Simulation summary

[r²SCAN with HSE06 band edges] Cr/O-terminated diamond (111) metal-semiconductor junction (remark: this method failed its lab check): electron barrier = 1.58 eV, hole barrier = 3.71 eV
[DFT (r2SCAN)] WRuPtNi (I-4m2): resistivity from phonons at 300 K (in the basal plane) = 21.99 μΩ cm, resistivity from phonons at 300 K (along c) = 15.69 μΩ cm, electron-phonon coupling constant λ = 0.328, electrons' mean free path at 300 K = 5.877 nm
[r²SCAN+rVV10] cubic GaP (110)/tetragonal Si3Ge (112) [diamond structure (110)]: work of separation = 2.68 J/m², shortest distance across = 2.28 Å, interface dipole = -0.107 eV
[DD-r²SCANH] Al2S3 (aluminum sulfide) (I4_1md), cell parameters taken from Al2Se3: calculated band gap = 5.2 eV [measured: unstrained Al2S3 (P61): band gap 4.1 eV]
[r²SCAN + SOC] Tl3V5O14 (P31m), free carriers (electrons): Seebeck coefficient at 900 K (doping 1e+18 per cm³) = -780 μV/K, Seebeck coefficient at 900 K (doping 1e+19 per cm³) = -582 μV/K, Seebeck coefficient at 900 K (doping 1e+20 per cm³) = -383 μV/K, Seebeck coefficient at 900 K (doping 1e+21 per cm³) = -181 μV/K
[DFT (LDA)] cubic PbHfO3 (Pm-3m): mean electron effective mass = 0.26 electron masses
[DFT-PBEsol] Sn5C4O (R-3m): bulk modulus = 135 GPa
[r²SCAN+U] HfVO4 (C2/m): mean Bader basin volume (Hf) = 10.4 Å³, mean Bader basin volume (V) = 7.3 Å³, mean Bader basin volume (O) = 14.7 Å³
[a hybrid's calculation of manganese's light (HSE06 ΔSCF on r²SCAN+U's structure, scaled to measurement)] CaZn2F6 (P-31m): energy of Mn²⁺'s emission = 2.087 eV
[DFT (r2SCAN)] double perovskite Ca2ScTaO6: strongest Raman line = 454 cm-1, strongest Raman line percent of area = 16, strongest Raman line efficiency = 49 ×10⁻⁹ per cm per sr, total Raman efficiency = 310 ×10⁻⁹ per cm per sr, mean electronic permittivity = 4.30
[r²SCAN+U] Rb3Zn2VF9 (P-3m1): site moments (V) = 2.29 μB
[DFT (r2SCAN)] Y5Bi (Cmmm): bulk modulus = 44 GPa
[DD-RSH-CAM] TeSe2 (R-3m), niobium dopant on a tellurium site: transition level above valence band (+1/0) = 0.34 eV, transition level below conduction band (+1/0) = 0.00 eV
[DFT (LDA)] Mo4Pt (R-3m): density of states within about 0.2 eV of the Fermi level = 0.845 states/eV per atom
[r²SCAN+D3(BJ)] Ge3Ga3Sb3SeS2 (P31m), uniaxial ε_[11-20] = +2%, ε_⊥ = 0: lowest optical phonon at the zone centre (negative if imaginary) = 56.04 cm⁻¹
[r²SCAN+rVV10] half-Heusler LiMgSb (F-43m): shear modulus = 30 GPa, Young's modulus = 72 GPa
[GLLB-SC] SnS2 (tin disulfide), isolated sheet, strained +1.2% along both in-plane axes: mean electron effective mass = 0.41 electron masses
[r²SCAN+rVV10] chalcopyrite copper gallium telluride: bulk modulus = 58 GPa [measured: bulk modulus 51.5 GPa (from speeds of sound)]
[GW (G₀W₀@r²SCAN)] stannite-type copper manganese tin sulfide: quasiparticle weight at valence top = 0.69, quasiparticle weight at conduction bottom = 0.76
[DFT (r2SCAN)] ZrNF (P21/c): rms displacement at 298 K (F, a) = 0.084 Å, rms displacement at 298 K (F, b) = 0.111 Å, rms displacement at 298 K (F, c) = 0.114 Å
[r²SCAN+rVV10] TiSn2Pt2Se10 (P3m1), uniaxial ε_[1-100] = +2.4%, ε_⊥ = 0: energy relative to the unstrained cell = 5.238 meV/atom, uniaxial stress, positive in tension = 3.029 GPa
[r²SCAN+rVV10] Tl2BiGaO4 (Pmn2_1): nearest neighbours (Ga–O) = 1.82 Å, nearest neighbours (Bi–O) = 2.10 Å, nearest neighbours (Tl–O) = 2.41 Å
[r²SCAN0, of the electrons alone, at long wavelengths] spinel cadmium aluminate (Fd-3m): birefringence = 0.000, refractive index = 1.782
[DFT (r2SCAN)] CeAm4N5 (R-3m): electrons per atom (filled shells, Ce 5d) = 1.7, band centre from the Fermi level (filled shells, Ce 5d) = -2.81 eV, electrons per atom (filled shells, Ce 4f) = 0.9, band centre from the Fermi level (filled shells, Ce 4f) = -1.66 eV, electrons per atom (filled shells, Am 6d) = 1.4, band centre from the Fermi level (filled shells, Am 6d) = -2.60 eV
[DFT (r2SCAN)] LaPd2GeSi (I4mm): mean Bader basin volume (La) = 21.1 Å³, mean Bader basin volume (Pd) = 19.3 Å³, mean Bader basin volume (Ge) = 18.8 Å³, mean Bader basin volume (Si) = 15.9 Å³
[BEEF-vdW] Zn2V3MnO8 (R-3m), -0.75% biaxial strain in the (0001) plane: net magnetic moment = 0.7 μB per atom
[DFT (r2SCAN)] Ni2PdSi2 (C2/m): states at the Fermi level = 0.28 per eV per atom
[DFT (r2SCAN)] Nb3Ru4Zn (P4/mmm): mean Bader basin volume (Nb) = 12.8 Å³, mean Bader basin volume (Ru) = 17.8 Å³, mean Bader basin volume (Zn) = 11.5 Å³
[hybrid DFT (HSE06)] α-quartz SiO2 (P3221), Hf on Si's site next to S on O's site (remark: Hf_Si–S_O(+3) may not be converged): net spin moment (charge +3) = 1 μB
[DFT (r2SCAN)] BaAg2InGe (Imm2): field gradient Vzz (Ba) = -5.22 ×10²¹ V/m², field gradient's asymmetry (Ba) = 0.47, quadrupole coupling size (Ba) = 29.8 MHz, highest NQR line (Ba) = 15.5 MHz, field gradient Vzz (In) = -6.10 ×10²¹ V/m², field gradient's asymmetry (In) = 0.37
[DFT (r2SCAN)] PbLa3VO8 (Cmcm): electrons per atom (filled shells, Pb 6s) = 1.7, band centre from the valence band top (filled shells, Pb 6s) = -5.34 eV, electrons per atom (filled shells, Pb 6p) = 1.0, band centre from the valence band top (filled shells, Pb 6p) = -2.56 eV, electrons per atom (filled shells, La 5d) = 1.1, band centre from the valence band top (filled shells, La 5d) = -2.13 eV
[DFT (r2SCAN)] Rb2Mg2TeO6 (C2/m): electron mass (at 7° from the normal to the bc plane) = 0.44 m_e, electron mass (along b) = 0.46 m_e, electron mass (at 7° from c) = 0.58 m_e